DFT results

compound	space group	system	experiment	method	remark	result
TaCa$_3$As$_3$O	Pnma	-	-	r²SCAN	-	energy above hull 0.0 meV/atom; cohesive energy 4.87 eV/atom; density 4.60 g/cm³; formation energy with spin-orbit coupling -1.665 eV/atom
CuLa$_2$S$_4$	P2$_1$/m	-	-	r²SCAN	-	mean Bader charge (La) 1.92 e; mean Bader charge (Cu) 0.48 e; mean Bader charge (S) -1.08 e
AlCu$_2$BSe$_4$	I$\bar{4}$	-	-	r²SCAN	-	Frohlich binding (hole) 15 meV; Frohlich binding (electron) 7 meV
(101)-oriented Bi$_3$SmS$_6$ surface	P2$_1$/m	-	-	r2SCAN+rVV10	-	surface energy 0.35 J/m²
SrAuAl	P-6m2	-	-	r²SCAN	-	daylight through a 10 nm film 48 %; width of hyperbolic range 0.00 eV; mean interband ε2 from 800 to 2500 nm 23
LaN$_2$	Fm$\bar{3}$m	-	-	PBEsol	-	volume 15.9 Å³ per atom
SnAu$_2$BaSe$_3$S	P1	-	-	r2SCAN + SOC	The undoped crystal's own electrons and holes change the coefficient by 10 μV/K or more up to 10¹⁸ per cm³ at 900 K, and the second set's often at heavier doping and lower temperature too. Those values hang on the gap, and on giving electrons and holes the same relaxation time. r2SCAN usually makes a gap too narrow. HSE06 gives these bands a gap of 1.29 eV	undoped Seebeck coefficient (600 K) -23 μV/K; undoped Seebeck coefficient (900 K) 98 μV/K
Mg3Hf2TiN6	C2/m	-	-	r2SCAN + SOC	The undoped crystal's own electrons and holes change the coefficient by 10 μV/K or more up to 10¹⁸ per cm³ at 900 K, and the second set's often at heavier doping and lower temperature too. Those values hang on the gap, and on giving electrons and holes the same relaxation time. r2SCAN usually makes a gap too narrow. HSE06 gives these bands a gap of 1.73 eV	undoped Seebeck coefficient with scattering by density of states (600 K) -315 μV/K; undoped Seebeck coefficient with scattering by density of states (900 K) -286 μV/K
RuNb$_2$B$_2$	P4/mnc	-	-	r²SCAN	-	elastic constant (C11) 505 GPa; elastic constant (C12) 149 GPa; elastic constant (C13) 204 GPa; elastic constant (C33) 423 GPa; elastic constant (C44) 177 GPa; elastic constant (C66) 171 GPa
Pt$_6$Fe$_5$Ge	Immm	-	-	r²SCAN	-	bulk modulus 211 GPa
RuMg$_3$La	P2$_1$/m	-	-	r²SCAN	-	absorption of a small sphere in water (400 to 700 nm) 18 μm²/μm³; absorption of a small sphere in water (700 to 1350 nm) 5.3 μm²/μm³
Ba2RuBO6	Fm-3m	-	-	r²SCAN	not the ground state	lowest optical phonon at the zone centre (negative if imaginary) -709.8 cm⁻¹
Al$_3$InP$_3$As	P1	point defect Sn$_{\mathrm{Al}}$ (site 2 of 3), 1 in every 12 substituted	-	r2SCAN+D3(BJ)-ATM	-	theoretical widest gap near the Fermi level 1.774 eV; theoretical gap between filled and empty levels 0.000 eV
Th$_2$MnCN$_2$	Immm	double counting: following, bands: pbesol, kelvin: 600	-	PBEsol+DMFT at 600 K	-	magnetic ions' share of the states at the poorer edge of the gap by DMFT, taken as 0 if there is no gap or a wide band sets it 0.00 %
CoSc$_2$Si$_2$	Pbam	-	-	r²SCAN	-	resistivity times mean free path along worst axis 49.3 ×10⁻¹⁶ Ω m²
GaNiCa$_2$	R3m	-	-	r²SCAN	-	phonon energy below which half of the resistivity at 77 K lies 8.3 meV
(20$\bar{1}$)-oriented V$_2$Ti$_3$O$_9$ surface	C2/c	O termination above Ti, O, O, O, Ti, O, V$_2$O, O, Ti, O, O, O, Ti, O, O and O, from the bulk band edges	-	HSE06	-	surface electron affinity 4.11 eV
Hg2Sb2O7	Fd-3m	-	-	r²SCAN	-	energy above hull 0.0 meV/atom; cohesive energy 3.53 eV/atom; density 8.94 g/cm³; formation energy with spin-orbit coupling -1.164 eV/atom
B1 strontium monoxide	-	-	volume = 17.19 Å³/atom (298 K, diffraction)	r2SCAN+D3(BJ)-ATM	-	volume 17.0 Å³ per atom
NpGeI$_6$	C2/m	-	-	r2SCAN+rVV10	-	nearest neighbours (Np–I) 2.97 Å; nearest neighbours (Ge–I) 2.98 Å
AcK$_2$CsCl$_6$	P2$_1$/c	-	-	r2SCAN+rVV10	-	energy above hull 84 meV/atom; cohesive energy 3.94 eV/atom; density 3.00 g/cm³; formation energy with spin-orbit coupling -2.504 eV/atom
SnPuKF$_6$	P3	-	-	r²SCAN	-	volume 15.4 Å³ per atom
β-Ga2O3/β-In0.25Al0.75GaO3, pseudomorphic on β-In0.25Al0.75GaO3(001)	-	-	-	a dielectric-dependent hybrid + SOC	this method failed a lab check: barrier for holes	hole barrier from the first layer into the second 0.0292 eV
Pb2SeTe	R-3m	+3% biaxial strain in the (0001) plane, other dimensions held	-	GFN1-xTB (tight binding)	-	lowest optical phonon at the zone centre (negative if imaginary) -88.09 cm⁻¹